Simulation summary

Q: What does r2SCAN+rVV10 give for Sc7PdBr12 in #148?
A: The energy above hull is 12 meV/atom, the cohesive energy is 4.27 eV/atom and the density is 4.34 g/cm³.

Q: What does DFT-HSE06 give for LuSnSbTe4 in R3m (remark: doubtful: it includes the strain energy of another functional's geometry)?
A: The formation energy is -0.66 eV/atom.

Q: What does r2SCAN+rVV10 give for amorphous Hf50Al39Si11 oxide (remark: a learned potential made the glass)?
A: The Cahill-Pohl minimum thermal conductivity at 300 K is 0.99 W/(m K), the Cahill-Pohl minimum thermal conductivity at high temperature is 1.1 W/(m K), the longitudinal speed of sound is 5.12 km/s and the transverse speed of sound is 2.71 km/s.

Task: estimate the DFT-r2SCAN result for PdSm2BaO5 in #127 (remark: 4f levels left out).
Answer: gap slope with pressure 22.7 meV/GPa, calculated gap slope with log volume -3.19 eV, calculated least direct gap slope with log volume -3.18 eV and hydrostatic bulk modulus 140 GPa

Task: estimate the DFT-r2SCAN result for IrMg2Sc in #63.
Answer: electrons per atom (filled shells, Sc 3d) 2.0, band centre from the Fermi level (filled shells, Sc 3d) -2.08 eV, electrons per atom (filled shells, Ir 5d) 8.5 and band centre from the Fermi level (filled shells, Ir 5d) -2.62 eV

Task: estimate the G0W0+BSE result for aluminum niobate in #13.
Answer: binding energy of the lowest direct exciton 0.690 eV, energy of the lowest bright exciton 4.503 eV and refractive index at 589 nm with excitons 2.273

Task: estimate the DFT-r2SCAN result for CuSrGe2 in #63.
Answer: field gradient Vzz (Sr) -1.95 ×10²¹ V/m², field gradient's asymmetry (Sr) 0.50, quadrupole coupling size (Sr) 14.4 MHz, highest NQR line (Sr) 2.35 MHz, field gradient Vzz (Cu) -1.69 ×10²¹ V/m² and field gradient's asymmetry (Cu) 0.90

Task: estimate the r2SCAN+rVV10 result for Cm AlGa3N4(010) [wurtzite (11-20)] on P-4m2 AlInP2(100) [zincblende (110)].
Answer: work of separation 1.55 J/m², shortest distance across 1.79 Å and interface dipole -0.71 eV

Task: estimate the DFT-r2SCAN result for La2RhCu2 in C2/m.
Answer: colour CIELAB (L*) 77, colour CIELAB (a*) 0.00, colour CIELAB (b*) 4 and colour CIELAB (C*) 4

Task: estimate the DFT-HSE06 result for Sc3BO6 in Pnma.
Answer: calculated least direct gap 6.32 eV

Task: estimate the DFT-r2SCAN result for NaMg3H2P3O12 in #15.
Answer: energy above hull 0.0 meV/atom, cohesive energy 5.15 eV/atom and density 3.02 g/cm³

Q: What does r2SCAN+U give for BiNiO5As in #14?
A: The volume is 13.5 Å³/atom.
Measurements on BiNiO5As (P-1) find a volume of 12.98 Å³/atom (diffraction).

Task: estimate the r2SCAN shifted to the HSE06 gap result for In2Ba3O5Cl2 in #139.
Answer: refractive index at 589 nm (across c) 1.97 and refractive index at 589 nm (along c) 1.94

Task: estimate the r2SCAN+DMFT at 600 K with a fixed double counting result for NbSn7S12 in #6 (double counting: fixed, bands: r2scan, kelvin: 600).
Answer: magnetic ions' share of the states at the poorer edge of the gap by DMFT, taken as 0 if there is no gap or a wide band sets it 0.00 %

Q: What does r2SCAN with HSE06 band edges give for F on the O site (FO) in NbLi7O6 in #146 (9b (0.05, 0.68, 0.1)) (remark: further charges may be stable; The perfect crystal gains by a distortion that a defect or a carrier set off in another calculation, so it is probably unstable at 0 K, and these numbers are for the undistorted form)?
A: The zero phonon line (hole capture at charge 0) is 4.34 eV.

Q: What does DFT-r2SCAN give for Hf2Cr3Al in R-3m?
A: The states at the Fermi level per eV per atom of its element (Hf 5d) is 1.07, the states at the Fermi level per eV per atom of its element (Cr 3d) is 0.60 and the states at the Fermi level per eV per atom of its element (Al 3p) is 0.22.

Q: What does r2SCAN shifted to the HSE06 gap give for LaHfTaO6 in P-31c?
A: The refractive index at long wavelengths is 1.99, the electronic permittivity is 3.94, the refractive index at 589 nm is 2.02, the birefringence at long wavelengths is 0.071, the birefringence at 589 nm is 0.075 and the Abbe number is 40.

Task: estimate the TPSS result for ZnAgZr2 in #123.
Answer: formation energy -0.15 eV/atom

Q: What does DFT-HSE06 give for gallium vanadate in #88 (remark: doubtful: it relaxed to a cell whose proportions differ from the given one's by over 8%)?
A: The elastic Debye temperature is 358.4 K.

Q: What does DFT-r2SCAN give for USbS in #129?
A: The quadrupole coupling size (S) is 5.05 MHz and the highest NQR line (S) is 2.52 MHz.

Q: What does r2SCAN+rVV10 give for Hg2Sr3Sb4 in #12?
A: The resistivity times mean free path along worst axis is 397 ×10⁻¹⁶ Ω m².

Task: estimate the DFT-r2SCAN result for Ni3Sc2Si5 in #72.
Answer: mean interband ε2 from 800 to 2500 nm 37

Q: What does r2SCAN+rVV10 and r2SCAN give for SmCsSiS4 in #19?
A: The largest shear thickness coupling k2 is 0.0 %, the largest clamped film e31f is 0.04 C/m² and the largest harvesting figure is 0.02 GPa.

Q: What does r2SCAN+rVV10 give for Os3H2C8O8S2 in #15?
A: The calculated band gap is 2.89 eV.